First-principles data

Rb4K3O2I3 (space group Immm) by HSE -> calculated direct band gap 2.07 eV, calculated band gap including spin-orbit coupling 2.07 eV, calculated lowest direct bandgap including spin-orbit interaction 2.07 eV
PoS2 (space group P-3m1) by HSE06+D3 -> calculated direct band gap 1.11 eV, calculated band gap including spin-orbit coupling 0.20 eV, crystallographic density Dx 6.18 g/cm3
tetragonal GaLiGe2N4 (space group I-42m, #121) by HSE -> calculated direct band gap 3.47 eV, crystallographic density Dx 5.33 g/cm3, energy above the convex hull of competing phases 33 meV/atom
monoclinic Sn23O44 (space group P2/m, #10) by HSE -> calculated direct band gap 1.85 eV
Hf8Mo8Te35 (space group P-3), no spin by r²SCAN+rVV10 -> calculated direct band gap 0.40 eV
tetragonal GaInCu2Te4 (space group I-4, #82) by HSE -> calculated direct band gap 1.16 eV; vs expt.: GaInCu2Te4 (alloy, I-42d): band gap = 1.27 eV (film, optical absorption)
PbU3O8 (space group P-1) by HSE -> calculated direct band gap 1.96 eV
tetragonal WCu2O4 (space group I41/amd, #141) by r²SCAN -> calculated direct band gap 2.12 eV; vs expt.: WCu2O4 (P1): band gap = 1.97 eV (powder, diffuse reflectance)
Tl2U3O8(TeO3)2 (space group P-1) by HSE -> calculated direct band gap 3.88 eV, calculated band gap including spin-orbit coupling 3.48 eV, calculated lowest direct bandgap including spin-orbit interaction 3.58 eV
monoclinic SnCaSr2S4 (space group P2/m, #10) by r²SCAN+rVV10 -> calculated direct band gap 2.27 eV, calculated band gap including spin-orbit coupling 1.94 eV
Cs2Co3S4 (space group Ibam) by r²SCAN -> calculated direct band gap 0.97 eV
AgAsO3 (space group C2/c) by HSE -> calculated direct band gap 2.51 eV, calculated band gap including spin-orbit coupling 2.26 eV
Y4C3 (space group I-43d) by r²SCAN+rVV10 -> calculated direct band gap 0.73 eV
beta-AlCuO2 by HSE -> calculated direct band gap 2.15 eV
rhombohedral Mn3LaRa4O12 (space group R-3m, #166) by HSE -> calculated direct band gap 0.39 eV
CuSc2AsS2 (space group R3m) by HSEsol -> calculated direct band gap 1.73 eV, crystallographic density Dx 4.37 g/cm3, energy above the convex hull of competing phases 40 meV/atom